{"compound": "SrV11As8O35", "space_group": "No. 75", "method": "r2SCAN+U", "average volume per atom [Å^3/atom]": 13.5}
{"compound": "CrFeRh14", "space_group": "P4/mmm", "method": "r²SCAN", "average volume per atom [Å^3/atom]": 13.6}
{"compound": "La2NTeF", "space_group": "I-4m2", "method": "r²SCAN", "average volume per atom [Å^3/atom]": 22.9}
{"compound": "Sc3CoRh2Pt6", "space_group": "No. 12", "system": "ε_biax = -2.4% in the (001) plane", "method": "HSE", "average volume per atom [Å^3/atom]": 14.8}
{"compound": "CaSc2ZrO6", "space_group": "R3", "system": "at 5 GPa", "method": "r²SCAN", "average volume per atom [Å^3/atom]": 12.1}
{"compound": "K2Au2NpTe4", "space_group": "No. 12", "method": "r2SCAN+rVV10", "average volume per atom [Å^3/atom]": 31.0}
{"compound": "Li2HgSnSSe3", "space_group": "No. 8", "method": "r²SCAN", "average volume per atom [Å^3/atom]": 25.3}
{"compound": "Nb2SC MAX phase", "space_group": "No. 194", "method": "GGA-PBEsol", "average volume per atom [Å^3/atom]": 13.4}
{"compound": "Cd4SeS3", "space_group": "No. 160", "method": "r2SCAN+rVV10", "average volume per atom [Å^3/atom]": 25.8}
{"compound": "Ag6CdTe4", "space_group": "No. 121", "method": "r2SCAN+rVV10", "average volume per atom [Å^3/atom]": 24.2}
{"compound": "MnPt5Zn4", "space_group": "No. 123", "method": "r2SCAN+rVV10", "average volume per atom [Å^3/atom]": 14.1}
{"compound": "CoP", "space_group": "No. 62", "method": "B3LYP", "average volume per atom [Å^3/atom]": 11.8, "measured": "volume 11.66 Å³/atom (diffraction)"}
{"compound": "V9O17", "space_group": "No. 1", "method": "r2SCAN+U", "average volume per atom [Å^3/atom]": 10.0, "measured": "V9O17 (P-1): volume 9.96 Å³/atom (diffraction)"}
{"compound": "Ba2La2O2SeS2", "space_group": "No. 12", "method": "SevenNet-0 (machine-learned potential)", "average volume per atom [Å^3/atom]": 27.6}
{"compound": "Y4CoZn", "space_group": "No. 15", "method": "r²SCAN", "average volume per atom [Å^3/atom]": 25.8}
{"compound": "TlNb3O8", "space_group": "No. 71", "method": "r²SCAN", "average volume per atom [Å^3/atom]": 15.7}